Calculated properties

| crystal | symmetry | system | method | remark | result | lab value |
|---|---|---|---|---|---|---|
| Sb3Se2 | R-3m | -3.6% equibiaxial strain in (0001) | SevenNet-l3i5 (machine-learned potential) | without LO-TO splitting | highest zone-center phonon 173 cm⁻¹ | - |
| Ba2TlSbO6 | P4/mmm | - | r2SCAN meta-GGA | - | formation energy -2.1 eV per atom | - |
| AlSiO3 | P-31m | - | GGA-PBEsol | - | elastic constant C13 73.43 GPa; elastic constant C33 239.7 GPa; elastic constant C44 58.95 GPa; Poisson's ratio (Hill average) 0.261; longitudinal speed of sound in a polycrystal 9.328 km/s; transverse speed of sound in a polycrystal 5.303 km/s | - |
| YMg2Sn3 | Cmmm | - | r2SCAN meta-GGA | - | mean Bader basin volume (Y) 17.5 Å³; mean Bader basin volume (Mg) 8.2 Å³; mean Bader basin volume (Sn) 37.2 Å³ | - |
| CsLi2(NH2)3 | Cmcm | - | r²SCAN+rVV10 | - | volume 11 Å³ per atom | volume 11.04 Å³/atom (diffraction) |
| TiNiSi-type MnCoGe | - | - | GGA-PBEsol | - | resistivity at 300 K (a) 41 μΩ cm; resistivity at 300 K (b) 29 μΩ cm; resistivity at 300 K (c) 34 μΩ cm | - |
| layered perovskite Na2La2Ti3O10 | - | - | r2SCAN meta-GGA | - | density 4.94 g/cm³; energy above competing phases 6 meV/atom; cohesive energy 6.38 eV/atom | - |
| RbInAsH | P6_3mc | - | PET-OMAD-S (machine-learned potential) | - | formation energy -0.3 eV per atom | - |
| Mg2Pd5Ag | I4/mmm | - | r2SCAN meta-GGA | - | interband ε2 (3 eV) 9.8; interband ε2 (5 eV) 4.3 | - |
| rhombohedral KErTe2 (0001)/rhombohedral NaScO2 (10-14) stack, lattice match 2 | - | - | r²SCAN+rVV10 | - | work of separation 0.237 J/m²; shortest distance across 2.84 Å; interface dipole -0.502 eV | - |
| Ba2MnHfO6 | Fm-3m | - | r²SCAN+U | - | mean spins with what they induce (Mn) 3 μB | - |
| cubic InP (110)/cubic InAs (110) heterostructure | - | - | r²SCAN+rVV10 with dielectric-dependent hybrid r²SCAN band edges | this method missed its lab check | conduction offset (film less substrate) 0.77 eV | the interface of InP with InAs: conduction band offset 0.5 eV (InP's edge is the higher) |
| SrSnWO6 | P-31c | - | r2SCAN meta-GGA | - | highest polar longitudinal frequency 715 cm-1 | - |
| PrPt | Cmcm | - | r2SCAN meta-GGA | - | plasma frequency 5.22 eV; rms Fermi velocity 6.38 ×10⁵ m/s; resistivity times mean free path 11.9 ×10⁻¹⁶ Ω m²; lowest plasma frequency 4.10 eV; highest plasma frequency 6.02 eV; resistivity times mean free path along best axis 9.06 ×10⁻¹⁶ Ω m² | - |
| Pb4MgTeSe4 | I4/m | in the Pb4CdTeSe4 lattice | PET-OMAD-S (machine-learned potential) | - | lowest optical phonon at the zone centre (negative if imaginary) 32.80 cm⁻¹ | - |
| WTe2/PtTe2 heterobilayer | - | - | r²SCAN+rVV10 with HSE06 band edges | this method failed a lab check: barrier for holes | hole barrier from the lower sheet into the upper 0.266 eV | - |